Simulation summary

When Mg2Ba3P4 (C2/m, monoclinic) is calculated with r2SCAN+rVV10, the lightness in the CIE L*a*b* color space is 64, the colour parameter a* is -1, the CIELAB yellow-blue coordinate b* is -3 and the CIELAB chroma is 3.
We ran HSE06 on RhSr4O6 (R-3c, rhombohedral) and found that its calculated direct band gap is 1.47 eV.
We ran r2SCAN on LiBaUN3 (P21/m) and found that its energy above hull (E_hull) is 61 meV atom⁻¹, its cohesive energy per atom is 5.16 eV atom⁻¹, its ρ is 7.35 g cm⁻³ and its formation energy E_f calculated with spin–orbit coupling (SOC) is -1.277 eV atom⁻¹.
We ran r2SCAN on Al4CdAs4S (Imm2, orthorhombic) (temperature: 300) and found that its κ_ph ∥ c (300 K, BTE, r2SCAN) is 13.98 W/(m·K).
We ran r2SCAN on scottyite (Cu2BaSi2O7) and found that its largest phonon frequency in the Brillouin zone is 1018 cm-1, its frequency of the uppermost LO branch as q → 0 is 1018 cm-1, its DOS-weighted average phonon frequency ω_av is 426 cm-1, its T_D derived from the average phonon frequency is 818 K, its maximum phonon gap width Δω_max is 137 cm-1 and its zero-point energy correction is 79.3 meV atom⁻¹.
We ran HSE06 on CuMgBa (P-6m2, hexagonal) and found that its softest optical mode frequency at q = 0 (negative if unstable) is 73.00 cm-1.
When B substituting for Al in rhombohedral LaAlO3 (R-3c) (1 in 8) is calculated with PET-OMat-S (machine-learned potential), the substitutional energy is 3.75 eV.
We ran r2SCAN+rVV10 with HSE06 band edges on Ca2SnO4(010) [Pbam]/GaN(0001)A [P6_3mc] and found that its band offset VBM(film) − VBM(substrate) is -1.24 eV and its band offset CBM(film) − CBM(substrate) is 0.04 eV.
We ran HSE06 + SOC on electrons in Zn2Ba2P2O (C2/m, monoclinic) and found that its peak thermoelectric power factor per relaxation time at 300 K is 3.3 ×10¹⁰ W/(m K² s), its peak thermoelectric power factor per relaxation time at 600 K is 9.0 ×10¹⁰ W/(m K² s) and its peak thermoelectric power factor per relaxation time at 900 K is 16 ×10¹⁰ W/(m K² s).
We ran r2SCAN on LaPt4Ga2Al (R-3m) (remark: metallic, and in good metals electrons carry most of the heat) and found that its B/G is 2.65, its longitudinal sound velocity is 4.11 km s⁻¹, its S-wave velocity V_S is 2.06 km s⁻¹, its average sound velocity is 2.31 km s⁻¹, its Debye temperature is 263 K and its theoretical minimum κ_L is 0.67 W/(m·K).
When CuMnAs(100) [P4/nmm] covered by LiGa(111) [Fd-3m] is calculated with r2SCAN+rVV10, the work of separation W_sep is 1.23 J/m², the minimum distance across the interface d_min is 2.48 Å and the work function difference (film minus the substrate) is -1.24 eV.
We ran r2SCAN+rVV10 on GaY8P3Te4 (R-3m, rhombohedral) and found that its plasma energy ħω_p is 3.04 eV, its RMS Fermi velocity is 5.43 ×10⁵ m/s, its ρ_0λ product is 29.8 ×10⁻¹⁶ Ω m², its min. plasma freq. is 2.49 eV, its largest intraband plasma frequency is 3.29 eV and its ρ_0λ along the best axis is 25.9 ×10⁻¹⁶ Ω m².
When Pd5VSe (P4/mmm, tetragonal) (double counting: fixed, bands: pbesol, kelvin: 600) is calculated with PBEsol+DMFT at 600 K with a fixed double counting, paramagnetic, the gap in the paramagnetic DMFT spectral function is 0.0 eV, the mass renormalisation factor within DMFT is 2.50, the Sommerfeld coefficient γ per formula unit from DMFT is 62.4 mJ/(mol K²), the max. long-lived local moment m_z (DMFT, PM phase) is 1.88 μ_B and the largest equal-time local moment along one axis in DMFT is 2.48 μ_B.
When TcNd6O12 (R-3, rhombohedral) is calculated with r2SCAN, the m_e* is 7.60 m₀.
When CaWO4 (I41/a) is calculated with r2SCAN, the electron polaron level below the CBM is 1.87 eV, the self-trapping energy of the electron polaron is 0.82 eV and the electron self-trapping energy at a metal or metalloid site is 0.82 eV.
When the (010) surface of VMo3 (Immm) (8.7 Å film) is calculated with LDA, the WF is 5.09 eV.
When magnetite (Fe3O4) (Fd-3m) is calculated with r2SCAN, the mean atomic volume is 10.4 A^3/atom. Experiment gives it a volume of 10.57 Å³/atom (293 K, diffraction).
When Hf4Ni3Pd (Pmm2) is calculated with r2SCAN, the reflectance at 450 nm is 50 %, the reflectance at 550 nm is 51 %, the reflectance at 633 nm is 53 % and the reflectance at 650 nm is 53 %.
We ran r2SCAN with HSE06 band edges on vanadium substituting for Be in ordered BeTe0.5S0.5 (I-42d, tetragonal) (remark: further charges may be stable) and found that its E(0/1+) - E_VBM is 1.14 eV, its E_CBM - E(0/1+) is 1.85 eV, its E(1-/0) - E_VBM is 2.92 eV and its E_CBM - E(1-/0) is 0.07 eV.
When C12H13NO (P21) is calculated with r2SCAN+rVV10, the energy above hull (E_hull) is 151 meV atom⁻¹, the cohesive energy per atom is 4.95 eV atom⁻¹ and the ρ is 1.34 g cm⁻³.
We ran r2SCAN on ZnTlPO4 (P2_1, monoclinic) and found that its bulk modulus K is 47 GPa.
We ran r2SCAN on PdNi2Cr (P4/mmm, tetragonal) and found that its elastic constant C11 is 255 GPa, its elastic constant C12 is 136 GPa, its elastic constant C13 is 140 GPa, its elastic constant C33 is 239 GPa, its elastic constant C44 is 123 GPa and its elastic constant C66 is 112 GPa.
We ran HSE06 on Ni2Mn3VP6O24 (P1, triclinic) and found that its calculated direct band gap is 2.24 eV.
We ran r2SCAN + SOC on ZnNi16La2 (R3m, rhombohedral) and found that its magnetic hardness parameter is 2.83, its upper bound on (BH)_max is 22 kJ/m³ and its spin-only magnetisation is 0.33 T.
We ran PBEsol on Rh12Mn2CrTi (I4/mmm, tetragonal) and found that its net magnetic moment μ is 0.35 Bohr magnetons per atom.
When Au2SrGeS2Se2 (C2, monoclinic) is calculated with PBEsol, the ΔE_f is -0.65 eV atom⁻¹.
When Cs2KLiSe2 (Ibam) is calculated with r2SCAN+rVV10, the ΔE_f is -1.33 eV atom⁻¹.
We ran r2SCAN on the (121) facet of orthorhombic MnEuO3 and found that its WF is 5.10 eV.
We ran r2SCAN on Sc3C2 (R-3c) and found that its G-modulus is 65.2 GPa, its tensile modulus is 168 GPa, its negative ratio of transverse to axial strain is 0.29, its ρ is 3.46 g cm⁻³, its hydrostatic bulk modulus is 131 GPa and its universal anisotropy index (5G_V/G_R + K_V/K_R − 6) is 0.07.
We ran r2SCAN + SOC on Ca2N2F (C2/c, monoclinic) (remark: The undoped crystal's own electrons and holes change the coefficient by 10 μV/K or more up to 10²¹ per cm³ at 300 K, up to 10²¹ at 600 K and up to 10²¹ at 900 K, and the second set's often at heavier doping and lower temperature too. Those values, of which some even have their sign reversed, hang on the overlap, and on giving electrons and holes the same relaxation time. r2SCAN can close a real gap. HSE06 gives these bands no gap) and found that its S (undoped, τ ∝ 1/DOS, 300 K) is 5 uV/K, its S (undoped, τ ∝ 1/DOS, 600 K) is 8 uV/K and its S (undoped, τ ∝ 1/DOS, 900 K) is 9 uV/K.
When Ruddlesden–Popper Sr3Ti2O7 (I4/mmm) is calculated with r2SCAN, the high-frequency dielectric constant is 4.91, the ionic contribution to the dielectric constant is 128, the real part of the refractive index is 2.22, the birefringence is 0.046, the below-gap reflectance is 0.143 and the α_e is 20.9 Å³ per formula unit. As measured, it has an electronic permittivity of 4.7 (powder, infrared reflectivity fit).
When Sn substituting for W (Sn_W) in 2H-WSe2 is calculated with r2SCAN+rVV10 with HSE06 band edges, the E(0/1+) - E_VBM is 0.10 eV, the E_CBM - E(0/1+) is 1.40 eV, the E(1-/0) - E_VBM is 0.55 eV, the E_CBM - E(1-/0) is 0.95 eV, the E(2-/1-) - E_VBM is 1.05 eV and the E_CBM - E(2-/1-) is 0.45 eV.